DFT results

When CTaV [P3m1, no. 156] is calculated with PBE (remark: without LO-TO splitting), the highest zone-center phonon is 649 cm⁻¹. We ran r²SCAN on Pr6O8Se [P-31m] (remark: without LO-TO splitting) and found that its highest zone-center phonon is 506 cm⁻¹. When scheelite-type BaMoO4 [I41/a] is calculated with PET-OMAD-S (machine-learned potential) (remark: without LO-TO splitting), the highest zone-center phonon is 877 cm⁻¹. Measurements on BaMoO4 (I41/a) find a highest zone-centre phonon of 892 cm⁻¹ (spontaneous Raman). We ran PBEsol on InN3ScY [P3m1, no. 156] (remark: without LO-TO splitting) and found that its highest zone-center phonon is 587 cm⁻¹. We ran PBEsol on N2NbTa [Pmm2, no. 25] (remark: without LO-TO splitting) and found that its highest zone-center phonon is 588 cm⁻¹. When CdHgSSe [P3m1, no. 156] is calculated with MACE-MPA-0 (machine-learned potential) (remark: without LO-TO splitting), the highest zone-center phonon is 223 cm⁻¹. We ran PET-OMAD-S (machine-learned potential) on rock-salt ScBi [Fm-3m] (remark: without LO-TO splitting) and found that its highest zone-center phonon is 194 cm⁻¹. We ran PET-OMAD-S (machine-learned potential) on rock-salt HfN [Fm-3m] (at 12 GPa) (remark: without LO-TO splitting) and found that its highest zone-center phonon is 552 cm⁻¹. When w-aluminium nitride (uniaxial strain ∥ [11-20]: +2%) is calculated with PBEsol (remark: without LO-TO splitting), the highest zone-center phonon is 710 cm⁻¹. Measurements on AlN (F-43m) find a highest zone-centre phonon of 646 cm⁻¹ (film, infrared spectroscopic ellipsometry). We ran PBEsol on Al2AsP [R3m, no. 160] (remark: without LO-TO splitting) and found that its highest zone-center phonon is 416 cm⁻¹. We ran r²SCAN on BRuZr2 [P63/mmc, no. 194] (remark: without LO-TO splitting) and found that its highest zone-center phonon is 525 cm⁻¹. When potassium tantalum oxide (KTaO3) [Pm-3m, no. 221] is calculated with PBEsol (remark: without LO-TO splitting), the highest zone-center phonon is 533 cm⁻¹. In the lab, it shows a highest zone-centre phonon of 543 cm⁻¹ (powder, 300 K, infrared reflectivity). When rock-salt tantalum(IV) carbide [Fm-3m, no. 225] (under an applied pressure of 7.5 GPa) is calculated with PET-OMAD-S (machine-learned potential) (remark: without LO-TO splitting), the highest zone-center phonon is 588 cm⁻¹. When HfSiC2 [P3m1] is calculated with PBEsol (remark: without LO-TO splitting), the highest zone-center phonon is 781 cm⁻¹. We ran PBEsol on In2AlN2As [I-4m2] (remark: without LO-TO splitting) and found that its highest zone-center phonon is 549 cm⁻¹. When hexagonal LaBr3 [P63/m] is calculated with r2SCAN+rVV10 (remark: without LO-TO splitting), the highest zone-center phonon is 161 cm⁻¹. We ran PBEsol on B32 lithium aluminide (remark: without LO-TO splitting) and found that its highest zone-center phonon is 368 cm⁻¹. We ran PBEsol on BLi2N2Na [I4/mmm, no. 139] (remark: without LO-TO splitting) and found that its highest zone-center phonon is 1709 cm⁻¹. When Na2LiBe2F7 [P-421m] is calculated with r²SCAN (remark: without LO-TO splitting), the highest zone-center phonon is 929 cm⁻¹. We ran PET-OMAD-S (machine-learned potential) on monoclinic ZrO2 [P21/c] (at 6 GPa) (remark: without LO-TO splitting) and found that its highest zone-center phonon is 730 cm⁻¹. As measured, ZrO2 (monoclinic, P21/c) at ambient pressure has a highest zone-centre phonon of 753 cm⁻¹ (powder, Raman spectroscopy). We ran r2SCAN+rVV10 on As8Ge7KP3 [Pmc21, no. 26] (remark: without LO-TO splitting) and found that its highest zone-center phonon is 377 cm⁻¹. When Al2TaTi [P4/mmm, no. 123] is calculated with PBEsol (remark: without LO-TO splitting), the highest zone-center phonon is 311 cm⁻¹. When B4 zinc monoxide is calculated with PBEsol (remark: without LO-TO splitting), the highest zone-center phonon is 535 cm⁻¹. When it is measured, the highest zone-centre phonon is 552 cm⁻¹ (the silent B1 mode, at 10 K, by inelastic neutron scattering, on a single crystal). When Al3AsSb2 [P3m1] is calculated with PET-OMAD-S (machine-learned potential) (remark: without LO-TO splitting), the highest zone-center phonon is 346 cm⁻¹.